DFT results

Compound	Space group	System	Method	Remark	Result	lab value
Zn3FeB6O13	Cm	-	r2SCAN+U, quasi-harmonic to first order, at constant pressure, with the electrons' part, if any	-	constant-pressure heat capacity Cp at 300 K calculated with r2SCAN+U 324 J/(mol K)	-
HgAg₄Ge₂S₇	Cc	-	r²SCAN	-	vibrational entropy S_vib at T = 50 K 120 J/(mol K); vibrational entropy S_vib at T = 100 K 239 J/(mol K); vibrational entropy S_vib at T = 200 K 419 J/(mol K); vibrational entropy S_vib at T = 298 K 542 J/(mol K); vibrational entropy S_vib at T = 600 K 776 J/(mol K); vibrational entropy S_vib at T = 1000 K 951 J/(mol K)	-
InZrY₂C	P4/mmm	-	r²SCAN	-	ΔE_hull 87 meV atom⁻¹; E_coh per atom 5.42 eV atom⁻¹; electronic DOS g(EF) 0.41 per eV per atom; Sommerfeld constant without mass enhancement 4.85 mJ/(mol K²); mass density 5.97 g/cm3	-
Sn₂IrSc	Cmcm	-	r²SCAN	-	ΔE_hull 84 meV atom⁻¹; E_coh per atom 4.98 eV atom⁻¹; electronic DOS g(EF) 0.39 per eV per atom; Sommerfeld constant without mass enhancement 3.72 mJ/(mol K²); mass density 9.65 g/cm3; ΔHf (incl. SOC) -0.552 eV atom⁻¹	-
In₂Ni₂Co₂CdMg	P4̄m2	at 4 GPa	PBEsol+DMFT	-	γel 24.752 mJ/(mol K²)	-
Fe-B-Co glass (33 at.% B and 25 at.% Co, balance Fe)	-	-	r²SCAN	a learned potential made the glass	vibrational entropy at 300 K 2.66 k_B per atom; zero-point energy 57.2 meV atom⁻¹	-
Co₄LaCaAs₄	P4/mmm	(101) slab, 7.4 Å thick	PBEsol+DMFT	-	γel 23.02 mJ/(mol K²)	-
FeTi4(PO4)6	P-1	-	r2SCAN+U	-	vibrational entropy S_vib at T = 50 K 32 J/(mol K); vibrational entropy S_vib at T = 100 K 126 J/(mol K); vibrational entropy S_vib at T = 200 K 343 J/(mol K); vibrational entropy S_vib at T = 298 K 542 J/(mol K); vibrational entropy S_vib at T = 600 K 1004 J/(mol K); vibrational entropy S_vib at T = 1000 K 1410 J/(mol K)	-
IrAl5	I4/mcm	-	r²SCAN	-	ΔE_hull 10 meV atom⁻¹; E_coh per atom 4.67 eV atom⁻¹; electronic DOS g(EF) 0.26 per eV per atom; Sommerfeld constant without mass enhancement 3.66 mJ/(mol K²); mass density 5.45 g/cm3; ΔHf (incl. SOC) -0.487 eV atom⁻¹	-
FeCsF₃	C2/c	-	r2SCAN+U	-	vibrational entropy S_vib at T = 50 K 16.5 J/(mol K); vibrational entropy S_vib at T = 100 K 51.5 J/(mol K); vibrational entropy S_vib at T = 200 K 112.0 J/(mol K); vibrational entropy S_vib at T = 298 K 155.5 J/(mol K); vibrational entropy S_vib at T = 600 K 238.5 J/(mol K); vibrational entropy S_vib at T = 1000 K 301.0 J/(mol K)	-
AlCdAsSe	R3m	-	r2SCAN+rVV10, harmonic	-	upper-to-lower edge frequency ratio of the lowest phonon band gap (r2SCAN, 1 if no gap) 1.11; phonon zero-point energy computed with the r2SCAN functional 29.7 meV atom⁻¹; r2SCAN vibrational entropy at 298 K 156.8 J/(mol K)	-
NiFe₂B	Pnma	-	r2SCAN+DMFT at 600 K with a fixed double counting	-	magnetic-ion character at the poorer band edge in DMFT, set to 0 if gapless or if a wide band determines the gap 0.00 %; electronic heat capacity coefficient by DMFT 42.0 mJ/(mol K²)	-
Ni₂Ge	Pmmn	-	r²SCAN	-	ΔE_hull 40 meV atom⁻¹; E_coh per atom 4.62 eV atom⁻¹; electronic DOS g(EF) 0.36 per eV per atom; Sommerfeld constant without mass enhancement 2.52 mJ/(mol K²); mass density 8.96 g/cm3	-
Ca2HfRuO6	P21/c	-	r²SCAN	-	ΔE_hull 25 meV atom⁻¹; E_coh per atom 6.23 eV atom⁻¹; electronic DOS g(EF) 0.08 per eV per atom; Sommerfeld constant without mass enhancement 1.9 mJ/(mol K²); mass density 6.29 g/cm3; ΔHf (incl. SOC) -2.839 eV atom⁻¹	-
W₉LaO₂₈	P6mm	-	r2SCAN+U	-	ΔE_hull 62 meV atom⁻¹; electronic DOS g(EF) 0.13 per eV per atom; Sommerfeld constant without mass enhancement 11.8 mJ/(mol K²); mass density 6.60 g/cm3; N(EF) with SOC 0.15 per eV per atom	-
PtTe	R3̄m	spin-orbit: if heavy	Eliashberg theory (on r2SCAN's linear response, with PBEsol's spin-orbit correction)	-	superconducting critical temperature Tc from the isotropic Eliashberg equations 0.2 K; superconducting transition temperature from anisotropic Eliashberg theory in r2SCAN, including any correction for spin-orbit coupling 0.3 K; λ 0.42; Allen-Dynes logarithmic average frequency ωln (r2SCAN, any SOC correction included) 9.5 meV; γ (r2SCAN, with SOC correction if any) 3.03 mJ/(mol K²); clean-limit λL (r2SCAN, SOC-corrected where applicable) 43 nm	superconducting temperature 0.57 K (by resistivity, susceptibility and heat capacity, on single crystals), Sommerfeld coefficient 3 mJ/(mol K²) (from 0.63 to 2.3 K, from the heat capacity, on a single crystal)
zircon-type TaBO₄	-	-	a learned potential, quasi-harmonic to first order, at constant pressure, without any electrons' part, on a structure that the potential relaxed and DFT didn't	-	constant-pressure heat capacity at 300 K from a machine-learning potential 88.2 J/(mol K)	-
D022 Al₃Ti	I4/mmm	-	r²SCAN	-	isochoric heat capacity CV at T = 50 K 6.8 J/(mol K); isochoric heat capacity CV at T = 100 K 36.4 J/(mol K); isochoric heat capacity CV at T = 200 K 74.0 J/(mol K); isochoric heat capacity CV at T = 298 K 86.8 J/(mol K); isochoric heat capacity CV at T = 600 K 96.4 J/(mol K); isochoric heat capacity CV at T = 1000 K 98.4 J/(mol K)	heat capacity 90.48 J/(mol K) (powder, 298.15 K, adiabatic calorimetry)
Pt₂NiCo	Cmmm	-	r²SCAN	-	ΔE_hull 3 meV atom⁻¹; E_coh per atom 5.32 eV atom⁻¹; electronic DOS g(EF) 0.70 per eV per atom; Sommerfeld constant without mass enhancement 6.60 mJ/(mol K²); mass density 15.85 g/cm3; ΔHf (incl. SOC) -0.127 eV atom⁻¹	-
Zn₂AgNi₂Ca	P3̄m1	-	PBEsol+DMFT	-	γel 7.698 mJ/(mol K²)	-
Ni8Zn	I4/mmm	-	r²SCAN	-	ΔE_hull 22 meV atom⁻¹; E_coh per atom 4.33 eV atom⁻¹; electronic DOS g(EF) 1.10 per eV per atom; Sommerfeld constant without mass enhancement 23.22 mJ/(mol K²); mass density 9.22 g/cm3	-
Rh₆Sm₂BC	Fm3̄m	-	PBEsol+DMFT	-	γel 18.47 mJ/(mol K²)	-
NiLaSi	Fdd2	-	PBEsol+DMFT	-	γel 6.426 mJ/(mol K²)	NiLaSi (I41md): Sommerfeld coefficient 8.88 mJ/(mol K²) (from the normal-state heat capacity, on a polycrystal)
Al₃Ga₄Ag₂	C2/m	-	r²SCAN	-	ΔE_hull 79 meV atom⁻¹; E_coh per atom 3.04 eV atom⁻¹; electronic DOS g(EF) 0.30 per eV per atom; Sommerfeld constant without mass enhancement 6.39 mJ/(mol K²); mass density 5.95 g/cm3	-